DFT results

r2SCAN predicts that Hf$_5$Si$_3$ (P6$_3$/mcm) has an orientation-averaged linear expansion coefficient α(300 K) of 7.2 ×10⁻⁶ K⁻¹, a mean coefficient of linear thermal expansion from 300 to 1000 K of 7.7 ×10⁻⁶ K⁻¹, a full-QHA average linear expansion coefficient α at 300 K of 7.5 ×10⁻⁶ K⁻¹, an electronic part of the thermal expansion of 0.1 ×10⁻⁶ K⁻¹, a Grüneisen parameter γ at 300 K of 1.50 and a thermal pressure slope α$_V$·K$_T$ at 300 K of 3.1 MPa/K. r2SCAN gives a neutral missing germanium atom (site 6 of 6) in Ge$_5$Si$_2$ (Imm2) (28-atom supercell) an average displacement of first-nearest-neighbor atoms away from the defect site of -0.285 Å and a max. displacement of host atoms of 0.437 Å. r²SCAN+rVV10 predicts that LiUNpSe4 (Imma) has an absolute value of the spin moment μ$_S$ at the U site (SOC included) of 2.00 μ_B, an absolute value of the spin moment μ$_S$ at the Np site (SOC included) of 3.47 μ_B and a net spin moment with SOC of 5.78 μB per formula unit. r²SCAN-L gives Pb4Se5S (C2/m) (on the lattice of Sn4Se5S) a theoretical band gap of 0.0 eV. r²SCAN+rVV10 predicts that Tl$_2$InSe$_3$ (C2/c) has an ε$_2$^inter(0.5 eV) of 23, an ε$_2$^inter(0.75 eV) of 8.8, an ε$_2$^inter(1 eV) of 4.8, an ε$_2$^inter(1.25 eV) of 3.8, an ε$_2$^inter(1.5 eV) of 6.0 and an ε$_2$^inter(2 eV) of 13. r²SCAN+rVV10 gives C$_{14}$H$_2$F$_{10}$N$_2$O$_2$ (P2$_1$/c) a ΔE$_f$ of -0.8 eV atom⁻¹. PBEsol gives WCr$_8$ (I4/mmm) a ΔE$_f$ of 0.0 eV atom⁻¹. HSE06 predicts that tetragonal scheelite BiVO4 (I41/a) (-0.8% biaxial strain in the (001) plane) has a mean atomic volume of 13 Å^3/atom. Experimentally, unstrained BiVO4 (Pbcn) has a volume of 13.51 Å³/atom (diffraction). HSE06 predicts that Fe migration by the interstitial mechanism in ZrO2 (monoclinic, charge +3, unpaired electrons: 3) (remark: If the spin changes on the way, to 5 unpaired electrons, the barrier in r2SCAN could be as low as 2.87 eV; If the spin changes on the way, to 5 unpaired electrons, the barrier in HSE06 could be as low as 2.59 eV; this method missed its lab check) has a migration barrier along [1 0 1] of 2.95 eV. r2SCAN predicts that CsUO$_2$(SeO$_3$)Cl (P2$_1$/c) has an energy above the convex hull of 0.0 meV/atom, a crystal binding energy relative to isolated atoms of 4.93 eV atom⁻¹, a mass per unit volume of 4.73 g/cm³ and an energy of formation including the spin-orbit interaction of -2.254 eV atom⁻¹. r²SCAN+rVV10 and r²SCAN predicts that SnGe$_7$Te$_8$ (R3m) has a Tr(ε$_∞$)/3 of 36.44. r2SCAN predicts that RhAsS (Pca2$_1$) has a nearest-neighbour As–S distance of 2.29 Å and a nearest-neighbour Rh–S distance of 2.42 Å. HSE06 gives substitutional indium on the cadmium site in Hg$_3$CdS$_4$ (I$\bar{4}$2m) a transition level ε(+/0) measured from the VBM of 0.82 eV and a donor ionization energy (+/0) of 0.00 eV. r²SCAN+rVV10 gives Ba2Sr3Sb4 (P21/c) a valence-band separation E$_{v1}$ − E$_{v2}$ of 0.00 eV. r2SCAN predicts that AgHg$_2$InSe$_4$ (I$\bar{4}$2m) ((001) in-plane biaxial strain of -3%, no out-of-plane cell relaxation) (remark: without LO-TO splitting) has a maximum zone-center phonon frequency (no LO-TO splitting) of 219 cm^-1. r²SCAN+U predicts that CdCrF$_6$ (R$\bar{3}$) (at a temperature of 300 K) has an isochoric heat capacity Cv of 2.59 MJ/(m³ K). PBE0 gives chalcopyrite AgGaS$_2$ (based on the r2SCAN crystal structure) a theoretical smallest direct band-gap energy E$_g$,dir of 2.91 eV. In experiments on AgGaS2 (I-42d), the band gap is 2.73 eV. r2SCAN predicts that Mg$_4$MoPt$_{15}$ (P4/mmm) has a density of states at the Fermi energy of 0.76 per eV per atom. HSE06 gives a missing lithium atom in K$_2$LiInAs$_2$ (Cmce) an acceptor ionization energy (0/−) of 0.07 eV and a transition level ε(0/−) measured down from the CBM of 1.35 eV. r2SCAN predicts that Hf$_3$NiPd$_3$As$_4$ (Pm) has a C$_{11}$ of 183 GPa, a C$_{12}$ of 107 GPa, a C$_{13}$ of 93.0 GPa, a C$_{22}$ of 212 GPa, a C$_{23}$ of 114 GPa and a C$_{33}$ of 245 GPa. r²SCAN+SOC predicts that Rb3Y3TiS8 (R-3m) has a valence-band spin splitting of 0.00 meV, a linear spin-splitting coefficient for holes of 0.00 eV Å, a conduction-band spin splitting of 0.00 meV and a linear spin-splitting coefficient of the conduction band of 0.00 eV Å. r²SCAN+rVV10 and r²SCAN predicts that K$_2$InP$_2$S$_7$ (C2/m) has a vibrational frequency with the highest IR intensity of 534 cm^-1, an IR intensity of the most intense mode of 1057 km/mol, a sum of infrared (IR) band intensities of 3424 km/mol and a highest longitudinal-optic (LO) polar mode frequency of 636 cm^-1. r²SCAN+rVV10 with HSE06 band edges predicts that substitutional vanadium on the zinc site in CdZn$_2$Te$_3$ (Cc) (4a position with (x, y, z) = (0.0, 0.25, 0.5)) has a transition level ε(+/0) measured from the VBM of 0.82 eV and a donor ionization energy (+/0) of 1.19 eV. r2SCAN gives Bi3Ru3O11 (Pn-3) a per-axis rms displacement of Bi atoms from equilibrium at 0 K of 0.036 Å, a per-axis rms displacement of Ru atoms from equilibrium at 0 K of 0.030 Å and a per-axis rms displacement of O atoms from equilibrium at 0 K of 0.055 Å. r²SCAN+rVV10 gives LiSnN (C2/m) an average Bader volume of Li of 3.4 Å^3, an average Bader volume of Sn of 23.9 Å^3 and an average Bader volume of N of 16.5 Å^3. r²SCAN+U shifted to the HSE06 gap gives MnTaV$_2$O$_8$ (Cmmm) a theoretical absorption threshold measured from the band-gap energy of 0.27 eV, a threshold energy for direct absorption of 10 per micrometer of 2.55 eV, an absorption coefficient at 589 nm from direct transitions of 0.00 per μm and an ideal solar cell efficiency for a 0.5 μm thick absorber with direct absorption only of 14.9 %. r2SCAN predicts that half-Heusler LiGaSi has an electronic dielectric constant of 17.4, an ionic permittivity of 2.42, a refr. index of 4.17, a linear birefringence of 0.000, a R (below E$_g$) of 0.376 and an electronic contribution to the polarizability of 9.99 Å³ per formula unit. r²SCAN+rVV10 predicts that Hf3Ti7Ga3Sb3 (P-62m) has a bulk modulus B$_0$ of 129 GPa. r²SCAN+SOC gives electrons in BaAu$_2$GeSe$_2$S$_2$ (C2) (remark: The undoped crystal's own electrons and holes change the coefficient by 10 μV/K or more up to 10¹⁸ per cm³ at 900 K, and the second set's often at heavier doping and lower temperature too. Those values hang on the gap, and on giving electrons and holes the same relaxation time. r2SCAN usually makes a gap too narrow. HSE06 gives these bands a gap of 1.38 eV) a peak τ-scaled power factor σS²/τ at 300 K under the constraint abs(S) ≥ 100 μV K⁻¹ of 5.3 ×10¹⁰ W/(m K² s). PBEsol predicts that Pb$_2$Zn$_3$CdO$_6$ (C2) has a lowest ω$_{opt}$(Γ) (< 0 if imaginary) of -169.9 cm^-1, a mean high-frequency relative permittivity of 7.247 and a mean long-wavelength refractive index of 2.692. PBEsol gives TiVRuC (P$\bar{3}$m1) an electrical resistivity at 300 K of 41 uOhm cm. r²SCAN+U gives Pb$_2$NiWO$_6$ (Fm$\bar{3}$m) a largest spin magnetic moment in an atom-centered sphere of 1.72 μ_B.